We ran PBEsol on ZrSc₃ (P4/mmm) and found that its average DOS within approximately ±0.2 eV of the Fermi level is 1.509 states/eV per atom, its ⟨vF⟩ is 2.288 10⁵ m/s, its arithmetic mean of the Voigt and Reuss shear moduli is 30.85 GPa, its Hill-averaged Young's modulus is 79.63 GPa, its elastic stiffness coefficient c11 is 116.0 GPa and its elastic stiffness coefficient c12 is 22.54 GPa.

When Sc5CoNi4 (P4/mmm) is calculated with r2SCAN with spin–orbit coupling, the orbital moment of Co for c-axis magnetisation is 0.039 Bohr magnetons and the local orbital moment on Co for spin quantisation along the a axis is 0.043 Bohr magnetons.

When Ca₃GeSi₂O₉ (P-1) is calculated with a hybrid's calculation of manganese's light (HSE06 ΔSCF on r2SCAN+U's structure, scaled to measurement), the Mn²⁺ emission energy is 1.979 eV.

We ran r²SCAN on AlZnON (Pca2₁) and found that its r²SCAN energy gap without spin-orbit interaction is 2.74 eV.

When P63/mmc Ti2GaN(0001) on P4/mmm CoPt(101) is calculated with r2SCAN+rVV10, the ideal work of separation (W_sep) is 5.34 J m-2, the shortest interatomic distance across the interface is 2.41 Å and the V_CPD is -0.23 eV.

We ran PBEsol on NaTlAs (C2/m) and found that its formation energy from the elements is -0.19 eV/atom.

We ran r²SCAN on K2CdSn (Cmcm) and found that its max. EO coefficient rij is 0.00 pm/V, its maximum electro-optic figure of merit n³r is 0.00 pm/V and its maximum electro-optic figure of merit n³r/ε (ε along the field) is 0.00 pm/V.

We ran rVV10 on RhBr3 (C2/m) and found that its frequency of the lowest Γ-point optical mode (negative values denote imaginary frequencies) is 70.91 1/cm.

When Sn₂Ba₅As (I4/mcm) is calculated with r²SCAN, the electron population outside the atomic regions per formula unit is 0.17.

When Cu₂PtMn (I4/mmm) is calculated with r²SCAN, the B0 is 167 GPa.

We ran r2SCAN+D3(BJ)-ATM+SOC on C₄H₂₀B₄I₂N₂O₆ (P-1) (P = 3 GPa) (remark: doubtful) and found that its harmonic average of the effective mass of holes over crystal directions is 5.751 mₑ.

We ran r²SCAN on SnAg₃Br₂F₆ (C2/m) and found that its density of states at the Fermi level is 0.39 per eV per atom.